DFT results

According to DFT (r2SCAN), tetragonal NaMg2AlSe4 (I-42m, No. 121) has a volume of 26.4 Å³/atom.

At the DFT (r2SCAN) level, cubic Co2GaAl (Fm-3m, No. 225) shows a volume of 11.5 Å³/atom.

At the DFT (r2SCAN) level, monoclinic CuBeGaSe3 (Cc, No. 9) shows a volume of 20.2 Å³/atom.

At the rVV10 level, triclinic MnAsSe4 (P-1, No. 2) shows a volume of 22.8 Å³/atom.

At the HSEsol level, tetragonal RhNbO4 (P-421m, No. 113) shows a volume of 10.8 Å³/atom.

According to DFT (r2SCAN), tetragonal Sc2Pt8P (P4/mmm, No. 123) has a volume of 15.7 Å³/atom.

At the vdW-DF-C09 level, cubic TiNiCuAl (F-43m, No. 216) ((001) biaxial strain, ε = -1%) shows a volume of 12.8 Å³/atom.

According to DFT (r2SCAN), tetragonal Y4ScS4 (I4/m, No. 87) has a volume of 22.1 Å³/atom.

At the DFT (r2SCAN) level, monoclinic Mn2Hf3Si4 (C2/m, No. 12) ((001) biaxial strain, ε = +0.75%) shows a volume of 15.2 Å³/atom.

At the r2SCAN+D4 level, orthorhombic MgZnO2 (Pmmn, No. 59) shows a volume of 9.4 Å³/atom.

At the hybrid DFT (HSE06) level, cubic InNbO4 (F-43m, No. 216) shows a volume of 29.1 Å³/atom. As measured, InNbO4 (P2/c) has a volume of 11.96 Å³/atom (diffraction).

According to DFT (r2SCAN), cubic Fe3CoN4 (P-43m, No. 215) ((001) biaxial strain, ε = +0.5%) has a volume of 9.4 Å³/atom.

At the r2SCAN+rVV10 level, monoclinic CuIn3Se5 (Pm, No. 6) shows a volume of 26.1 Å³/atom.

At the DFT (r2SCAN) level, Mg15Ga (P-6m2) shows a volume of 22.0 Å³/atom.

According to DFT (r2SCAN), perovskite LuGaO3 (Pnma) has a volume of 10.7 Å³/atom.

At the DFT (LDA) level, RbInS2 (C2/c) shows a volume of 27.9 Å³/atom. In the lab, RbInS2 (C2/c) shows a volume of 29.33 Å³/atom (diffraction).

At the DFT (r2SCAN) level, alpha-Ta5Si3 (I4/mcm, No. 140) shows a volume of 15.8 Å³/atom. When Ta5Si3 (I4/mcm) is measured, the volume is 15.76 Å³/atom (diffraction).

At the r2SCAN+rVV10 level, orthorhombic Cs2OSeCl4 (Cmcm, No. 63) shows a volume of 30.8 Å³/atom.

At the DFT (r2SCAN) level, monoclinic BaBeSnO4 (Cm, No. 8) shows a volume of 16.0 Å³/atom.

At the DFT (r2SCAN) level, rhombohedral Ca3IrO6 (R-3, No. 148) shows a volume of 13.8 Å³/atom.

According to r2SCAN+rVV10, triclinic C14H10ClN3S (P-1, No. 2) has a volume of 11.3 Å³/atom.

At the DFT (r2SCAN) level, CuGa3P2S2 (P-4m2) shows a volume of 19.4 Å³/atom.

At the DFT (r2SCAN) level, cubic V3W (Fm-3m, No. 225) shows a volume of 14.0 Å³/atom.

According to r2SCAN+rVV10, hexagonal CrVS4 (P-6m2, No. 187) has a volume of 17.4 Å³/atom.